According to r2SCAN, Cd4SSe3 (R-3m) has a lowest zone-center optical phonon frequency (negative if imaginary) of -44.45 cm-1.

At the r2SCAN+rVV10 level, P5N5Br10 (P-1) shows a hole eff. mass (10° from a) of 3.1 m_0, an effective hole mass at 10 degrees from the direction perpendicular to the a–c plane of 14 m_0 and a hole effective mass at 16° from the normal to the ab plane of 15 m_0.

At the r2SCAN level, La2YAlO (P4/mmm) shows a perceptual lightness L* of 81, a color coordinate a* of 3, a colour coordinate b* of 4 and a colour coordinate C* (CIELAB) of 5.

According to r2SCAN and r2SCAN+rVV10, LiReO2F4 (P-42_1m) (remark: signs depend on the cell's orientation) has an electro-optic tensor element r41 of 0.57 pm/V and an electro-optic tensor element r63 of 0.16 pm/V.

According to r2SCAN, KNaMnH9 (Pnma) has an energy separation between the two highest valence bands of 0.00 eV.

At the r2SCAN+U+rVV10 level, Tl3TiBr6 (P2_1/c) shows a ⟨q_Bader⟩(Tl) of 0.70 e, a ⟨q_Bader⟩(Ti) of 1.81 e and a ⟨q_Bader⟩(Br) of -0.65 e.

At the r2SCAN level, KNa2SbSeS3 (Cm) shows a lowest zone-center optical phonon frequency (negative if imaginary) of 62.81 cm-1, an average high-frequency dielectric constant of 4.038 and a n_avg (long-wavelength limit, mean over directions) of 2.009.

According to r2SCAN, YZr2Sn (Cmcm) has an elastic tensor component C44 of 48.0 GPa, an elastic tensor component C55 of 74.7 GPa and an elastic tensor component C66 of 49.0 GPa.

At the r2SCAN+rVV10 level, Ag2MgSnSe4 (I-42m) shows a mean onsite force constant of the silver atoms of 52 N/m, a mean onsite force constant of the magnesium atoms of 88 N/m, a mean onsite force constant of the tin atoms of 185 N/m and a mean onsite force constant of the selenium atoms of 116 N/m.

According to r2SCAN+rVV10, Cs2IrOCl5 (Cmcm) (T = 300 K) has a phonon thermal conductivity (κ_ph) of 0.43 W/m·K, an isotopically pure lattice thermal conductivity of 0.44 W/m·K, a lattice thermal conductivity at a grain size of 100 nm of 0.38 W/m·K, a thermal diffusivity due to phonons of 0.31 mm²/s, an isochoric volumetric heat capacity of 1.39 MJ/(m³ K) and a heat-capacity-weighted relative anharmonic linewidth (% of phonon frequency) of 4.9.

According to LDA (VWN), WSSe (P-6m2) (P-6m2-type order, 7% pairs of dissimilar atoms) has a calculated band gap of 0.21 eV. In experiments on WSSe (P3m1), the optical gap is 1.9 eV (film, 1 layer, 0 K, photoluminescence).

According to r2SCAN, Y5Ga3 (C2/m) has a 4d orbital population per Y atom (occupied states) of 1.9, a band center ε_4d − E_F of occupied Y states of -1.33 eV, a 4s orbital population per Ga atom (occupied states) of 1.2, a band center ε_4s − E_F of occupied Ga states of -5.97 eV, a 4p orbital population per Ga atom (occupied states) of 2.6 and a band center ε_4p − E_F of occupied Ga states of -1.37 eV.

According to HSE06, ZnInPS (R3m) has a calculated band gap of 1.70 eV.

At the r2SCAN+rVV10 level, TlBaPS4 (P2_1/m) shows a calculated lowest direct energy gap with spin–orbit effects of 2.31 eV.

At the r2SCAN level, V3Si (P42/n) (no spin) shows a formation energy of -0.38 eV/atom. Experimentally, V3Si (A15, Pm-3n) has a formation enthalpy of -37 kcal/mol, or -0.401 eV/atom (298 K).

According to r2SCAN, CoNi7Si8 (P-1) (remark: 27% if the elements aren't told apart) has a dominant facet family's share of the equilibrium crystal shape (ECS) area of 14 %.